Benchmark for hexagonal MgB2

### Poisson's ratio
| source | value | notes |
|---|---|---|
| measured | 0.181 | ceramic, resonant ultrasound spectroscopy |
| measured | 0.183 | ceramic, resonant ultrasound spectroscopy |
| r²SCAN | 0.173 | calculated |
| revPBE+D3 | 0.166 | calculated |
| PBE0 | 0.175 | calculated |
| LDA | 0.181 | calculated |
| PBEsol | 0.179 | calculated |
| HSE06 | 0.177 | calculated |
| rev-vdW-DF2 | 0.183 | calculated |
| r2SCANh | 0.175 | calculated |
| BLYP | 0.194 | calculated |
| revTPSS | 0.175 | calculated |
| rVV10 | 0.188 | calculated |
| PBE | 0.184 | calculated |
| revPBE | 0.182 | calculated |
| r2SCAN+D4 | 0.171 | calculated |

### Heat capacity at 300 K
| source | value | notes |
|---|---|---|
| measured | 48.09 J/(mol K) | heat capacity, 298.81 K, corrected for impurities |
| measured | 11.43 cal/(mol K) | heat capacity, 293 K |
| measured | 11.59 cal/(mol K) | heat capacity, 293 K |
| measured | 47.8 J/(mol K) | heat capacity, 298 K |
| PBEsol, quasi-harmonic to first order, at constant pressure, with the electrons' part, if any | 49.8 J/(K mol MgB2) | calculated |
| LDA | 48.45 J/(K mol MgB2) | calculated |
| r²SCAN | 48.69 J/(K mol MgB2) | calculated |
| r2SCAN, quasi-harmonic to first order, at constant pressure, with the electrons' part, if any | 49.5 J/(K mol MgB2) | calculated |
| PET-OMAD-S (machine-learned potential) | 48 J/(K mol MgB2) | calculated |
| PBEsol | 49.26 J/(K mol MgB2) | calculated |

### Cohesive energy
| source | value | notes |
|---|---|---|
| measured | 323.3 kcal/mol, or 4.673 eV per atom | derived from the formation enthalpy |
| RPA, on the r2SCAN structure | 4.36 eV/atom | calculated |
| r²SCAN | 4.88 eV/atom | calculated |
| r2SCAN+rVV10 | 4.99 eV/atom | calculated |
| PBE | 4.8 eV/atom | calculated |